Simulation summary

Rb2K5O2I3 (I4/mmm)
functional: r2SCAN
non-SOC r2SCAN band gap: 1.69 eV

stannite-type CdCu2GeTe4, Sn at the Cd position, 1 in 5
functional: r2SCAN
remark: doubtful
ΔE_sub: 1.29 eV

HfTi3P4 (P3m1)
functional: r2SCAN
stiffness coefficient c11: 236 GPa
stiffness coefficient c12: 87.6 GPa
stiffness coefficient c13: 99.6 GPa
stiffness coefficient c33: 268 GPa
stiffness coefficient c44: 138 GPa
stiffness coefficient c14: -3.7 GPa

FePSe (P21/c), hole-type charge carriers
functional: r²SCAN+SOC
remark: The undoped crystal's own electrons and holes change the coefficient by 10 μV/K or more up to 10¹⁸ per cm³ at 300 K, up to 10²⁰ at 600 K and up to 10²⁰ at 900 K, and the second set's often at heavier doping and lower temperature too. Those values, of which some even have their sign reversed, hang on the gap, and on giving electrons and holes the same relaxation time. r2SCAN usually makes a gap too narrow. HSE06 gives these bands a gap of 0.94 eV
S at carrier concentration 1e+18 cm⁻³ and T = 300 K: 487 uV/K
S at carrier concentration 1e+19 cm⁻³ and T = 300 K: 344 uV/K
S at carrier concentration 1e+20 cm⁻³ and T = 300 K: 165 uV/K
S at carrier concentration 1e+21 cm⁻³ and T = 300 K: 73 uV/K

VSF3 (P21/c), at 300 K
functional: r²SCAN+U
median phonon MFP for thermal transport: 9.4 nm
median group velocity of heat-carrying phonons: 2.3 km/s
median τ of heat-carrying phonons: 4.1 ps

Ca2VO4Cl (Pbcm), Cl on O's site, site 8e at 0.46 0.23 0.62
functional: DD-RSH-CAM
(+/0) defect level above the top of the valence band: 3.07 eV
(+/0) defect level below the bottom of the conduction band: 3.73 eV
(0/-) defect level above the top of the valence band: 6.01 eV
(0/-) defect level below the bottom of the conduction band: 0.79 eV

nitrogen (N) (P63/mmc), -1% biaxial strain in the (0001) plane
functional: LDA
calculated bandgap energy: 6.03 eV
observed: N2 (Pa-3): optical gap 8.5 eV (film, 6 K, VUV absorption)

Mn2Ho (Fd-3m)
functional: r2SCAN
⟨V_Bader⟩(Ho): 18.2 Å³
⟨V_Bader⟩(Mn): 20.4 Å³

Cd2CaSSe2 (Imm2)
functional: HISS+SOC
volume per atom: 29.3 Å3/atom

Sn2GaSc8 (C2/m)
functional: r2SCAN
electronic DOS at the Fermi energy: 0.86 per eV per atom

RbLi2YCl6 (R-3), (11-20) surface, 6.5 Å film
functional: HISS
CBM depth below vacuum: 1.69 eV

Bi2Ni2ScLa (P-4m2), temperature: 300, bands: hse06, doping: 20
functional: Boltzmann transport with scattering in proportion to the density of states (r²SCAN's bands fitted to HSE06's, with spin-orbit coupling)
Seebeck coefficient at room temperature and an electron concentration of 10²⁰ cm⁻³ with a scattering rate proportional to the density of states: -172 uV/K
Seebeck coefficient at room temperature and a hole concentration of 10²⁰ cm⁻³ (scattering rate proportional to the DOS): 41 uV/K

MgSb2O4 (P42/mbc), Te on Sb's site
functional: r²SCAN with HSE06 band edges
(+/0) defect level above the top of the valence band: 2.54 eV
(+/0) defect level below the bottom of the conduction band: 0.89 eV
(0/-) defect level above the top of the valence band: 2.73 eV
(0/-) defect level below the bottom of the conduction band: 0.69 eV
(-/3-) defect level above the top of the valence band: 3.28 eV

Ga7ScN8 (Cm), Mg at the Sc position
functional: HSE06
remark: further charges may be stable
E_ZPL (electron capture, initial charge 0): 2.89 eV
relaxation energy for electron capture in charge state 0: 0.52 eV
average phonon energy for electron capture in charge state 0: 61 meV
lower-bound Huang-Rhys factor for capture of an electron by the defect with charge 0: 8.5
configuration-coordinate crossing-point barrier for electron capture by the 0 charge state: 2.72 eV
emission peak energy for radiative electron capture in charge state 0: 2.37 eV

Co3MoSi2 (P4/mmm)
functional: PBEsol
lowest Γ-point phonon frequency excluding acoustic modes (imaginary reported as negative): 126.0 cm^-1

Ga2Al2As2O9 (Pbam), Ga on Al's site, in the growth that favours it most
functional: r²SCAN with HSE06 band edges
remark: further charges may be stable
formation energy in the 0 charge state with the Fermi level at the valence band maximum: 0.24 eV

Mo2V2C3 (C2/m)
functional: r2SCAN
minimum vanadium–carbon bond distance d_min: 2.01 Å
minimum molybdenum–carbon bond distance d_min: 2.08 Å

Zr2MnK2S6 (C2/m)
functional: r²SCAN+rVV10
centre of gravity of the occupied S 3p states with respect to the top of the valence band: -2.63 eV

thallium borohydride (TlBH4) (Imm2)
functional: r2SCAN
electron mass parallel to the c-axis: 0.65 m₀
electron effective mass me* along the a direction: 1.0 m₀
electron effective mass along the b axis: 1.0 m₀

Cu2Au2In (C2/m)
functional: r2SCAN
In 5p orbital occupancy per atom: 2.6
occupied In 5p band centre relative to EF: -4.08 eV

Ga2Co2La (P4/nmm)
functional: r2SCAN
volume per atom: 17.0 Å3/atom

Zr4Hf3MgN8 (R-3m)
functional: r2SCAN
electronic DOS at the Fermi energy: 0.27 per eV per atom

YSmK2S4 (P2/m)
functional: r²SCAN+rVV10
electron effective mass along the b axis: 0.52 m₀
electron effective mass me* along the a direction: 0.54 m₀
conduction-band effective mass normal to the (001) plane: 0.75 m₀

InRh2 (Pnma)
functional: r2SCAN
calculated bandgap energy: 0.00 eV